1. Be13Np [Fm-3c]: r2SCAN meta-GGA theoretical band-gap energy 0.00 eV [expt.: band gap 0 eV (a metal, no gap)]
2. Ti3HfO8 [P-1]: r2SCAN meta-GGA theoretical band-gap energy 2.87 eV
3. Cu3Te4Cl4 [Cmce]: HSE06 hybrid DFT theoretical band-gap energy 1.10 eV
4. HgK2CsCl5 [Immm]: HSE06 hybrid DFT theoretical band-gap energy 3.21 eV
5. CrSbS2 [Pc]: HSE06 hybrid DFT theoretical band-gap energy 0.00 eV
6. Zn2CdLaP3 [P63mc]: DFT (PBEsol) theoretical band-gap energy 0.34 eV
7. Ga3Ho [R-3m]: r2SCAN meta-GGA (remark: 4f levels left out) theoretical band-gap energy 0.00 eV
8. TiSr2KCl8 [P2/m]: HSE06 hybrid DFT theoretical band-gap energy 2.78 eV
9. In2AuNa3 [Fd-3m]: r2SCAN meta-GGA theoretical band-gap energy 0.00 eV
10. Pt3Ti2 [Cmcm], +0.8% uniaxial strain along [001]: DFT (PBEsol) theoretical band-gap energy 0.00 eV
11. Tc2Ra3O7 [I4/mmm]: HSE06 hybrid DFT theoretical band-gap energy 2.69 eV
12. GaRuSr, (101) slab, about 8 Å thick (on the ordered crystal's own axes), with Al for the outermost Ga: HSE06 hybrid DFT theoretical band-gap energy 0.00 eV
13. C16H8F6O6S2 [P-1]: r2SCAN+D3(BJ) theoretical band-gap energy 2.02 eV
14. SnTl2As2Se6 [P-3]: HSE06 hybrid DFT theoretical band-gap energy 1.13 eV [expt.: band gap 1.08 eV (powder, diffuse reflectance)]
15. Ba4Co2AuZn [P-6m2], on the lattice of Ba4Rh2AuZn: HSE06 hybrid DFT theoretical band-gap energy 0.00 eV
16. AlZnAsSe [Pmn21]: HSE06 hybrid DFT theoretical band-gap energy 2.54 eV
17. Mn5LiCl12 [C2/m]: HSE06 hybrid DFT theoretical band-gap energy 0.45 eV
18. scandium dodecaboride (ScB12) [Fm-3m]: DFT (PBEsol) theoretical band-gap energy 0.00 eV [expt.: ScB12 (phase not stated): band gap 0 eV (a metal, no gap)]
19. ZnLi2GeTe4 [I-42m]: HSE06 hybrid DFT theoretical band-gap energy 1.27 eV
20. ZnCu2SiSe3S [Cm]: r2SCAN meta-GGA theoretical band-gap energy 1.01 eV
21. OsPuBa2O6 [Fm-3m]: HSE06 hybrid DFT theoretical band-gap energy 0.23 eV
22. NbLiAs2O6 [C2]: HSE06 hybrid DFT theoretical band-gap energy 4.50 eV
23. SnLaMg [I4/mmm]: DFT (PBEsol) theoretical band-gap energy 0.00 eV
24. Mg2Ga2Te5 [C2]: HSE06 hybrid DFT theoretical band-gap energy 2.26 eV
25. germanium oxide (GeO2) [Ibam]: DD-PBE0+SOC theoretical band-gap energy 7.22 eV [expt.: GeO2 (rutile, P42/mnm): band gap 4.68 eV (10 K, optical absorption)]
26. Zn2WZr5 [I4/mmm], -3% biaxial strain in the (110) plane: DFT (PBEsol) theoretical band-gap energy 0.00 eV
27. infinite-layer nickelate NiGdO2: HISS theoretical band-gap energy 0.00 eV
28. Ni2EuGeSi [I4mm]: HSE06 hybrid DFT theoretical band-gap energy 0.00 eV
29. Zn5TiZr4 [P4/mmm]: r2SCAN meta-GGA theoretical band-gap energy 0.00 eV
30. VU2K2Se6 [C2/m]: HSE06 hybrid DFT theoretical band-gap energy 1.71 eV
31. Ti6O [P-31m], -1% uniaxial strain along [11-20]: r2SCAN meta-GGA theoretical band-gap energy 0.00 eV
32. SrLaAlO4 [I4mm]: HSE06 hybrid DFT theoretical band-gap energy 4.56 eV